Simulation summary

* Bi₄V₂O₁₁ (bismuth vanadium oxide) (space group P1̄), vanadium self-interstitial: r²SCAN with HSE06 band edges (remark: further charges may be stable) E_ZPL (hole capture, initial charge +4) 2.16 eV, reorganisation energy λ for hole capture by a centre of charge +4 0.73 eV, average phonon energy for hole capture in charge state +4 76 meV, Huang–Rhys factor (lower bound) for hole capture in the +4 charge state 9.6, luminescence peak if a centre of charge +4 captures a hole radiatively 1.43 eV
* Zr2Ti3Bi2 (space group C2/m): r²SCAN modulus of rigidity 49.3 GPa, tensile modulus 126 GPa, Poisson's ratio ν 0.28, ρ 8.10 g/cm3, bulk modulus B 92.7 GPa, universal anisotropy 0.72
* AuCu3-type ScIn3 (space group Pm-3m): r²SCAN ρ(300 K) 15.0 μΩ-cm
* La-Ag-In compound LaAgIn₅ (space group P4/mmm), (112) surface plane: PBEsol workfunction 3.92 eV
* Sb2S2Se (space group Immm): PBE0 (remark: doubtful) computed band gap 0.79 eV; vs experimental value: Sb2S2Se (alloy, Pnma): band gap = 1.42 eV (film, optical transmission)
* cubic CdSe (110) deposited on tetragonal CuAlTe₂ (110): r²SCAN+rVV10 ideal work of separation 1.01 J/m^2, minimum atom–atom separation across the interface 2.39 Å, interface dipole -0.08 eV
* Lu₂O₂Se (lutetium oxyselenide) (space group P6₃/mmc): r²SCAN Bader partial charge averaged over Lu sites 2.10 e, Bader partial charge averaged over O sites -1.43 e, Bader partial charge averaged over Se sites -1.35 e
* C₂H₅Cd₂N₅O₈S₂ (space group P1̄): r²SCAN + SOC VB spin splitting 0.00 meV, valence-band spin-splitting coefficient α 0.00 eV Å, spin-splitting energy ΔE (CB) 0.00 meV, CB spin-splitting coefficient α 0.00 eV Å
* NpRb₂Si₃O₉ (space group P6₃/m): r²SCAN+U EFG Vzz (Rb) 5.93 ×10²¹ V/m², EFG asymmetry parameter η at the Rb site 0.00, magnitude of CQ(Rb) 19.1 MHz, highest Rb NQR frequency 9.57 MHz, EFG Vzz (Si) 3.15 ×10²¹ V/m², EFG asymmetry parameter η at the Si site 0.91
* glassy Fe-B-Si (14 at.% B and 6 at.% Si, balance Fe): r²SCAN (remark: a learned potential made the glass) mass density 7.23 g/cm3
* Pd3Te4 (space group R-3m): r²SCAN+rVV10 color coordinate L* 88, CIE 1976 a* coordinate 0.00, CIELAB b* (+ yellow, − blue) 5, metric chroma C*ab 5
* tetragonal Pt₂Si (100)/cubic TaRuSb (100) contact: r²SCAN+rVV10 with HSE06 band edges (remark: this method failed a lab check: a barrier's change between two metals on one substrate) ΦBn 0.44 eV, ΦBp 0.81 eV
* HfSiO₄ (hafnium(IV) silicate) (space group I4₁/amd), titanium atom occupying a silicon lattice site: r²SCAN with HSE06 band edges (remark: further charges may be stable) E_ZPL (hole capture, initial charge -1) 5.71 eV, reorganisation energy λ for hole capture by a centre of charge -1 0.97 eV, average phonon energy for hole capture in charge state -1 91 meV, Huang–Rhys factor (lower bound) for hole capture in the -1 charge state 10.6, classical activation energy for non-radiative capture of a hole by the defect with charge -1 5.83 eV, luminescence peak if a centre of charge -1 captures a hole radiatively 4.75 eV
* Tl₂UPuBr₈ (thallium uranium plutonium bromide) (space group P2/m): r²SCAN+U magnetic moment per atom 0.00 μ_B/atom
* Mg2NF (space group I41/amd): GW (G0W0@r²SCAN) computed band gap 4.64 eV
* D03 GaFe₃ (space group Fm3̄m): LDA (VWN) density of states within about 0.4 eV of the Fermi energy 1.052 states/eV per atom, spin polarization P close to the Fermi level -31.88 %, maximum site-projected spin moment 2.434 Bohr magnetons; vs experimental value: ordered moment = 1.7 μB (for Fe)